| Crystal | Symmetry | Functional | Remark | Co spin magnetic moment m_s [μ_B] | experiment |
|---|---|---|---|---|---|
| CdCl2-type CoCl₂ | - | revPBE+D3 | D3 may have made this false | 2.51 | ordered moment 3.1 μB (rhombohedral, for Co, neutron diffraction) |
| alpha-Co | P6₃/mmc | RPBE | - | 1.74 | ordered moment 1.71 μB (powder, for Co) |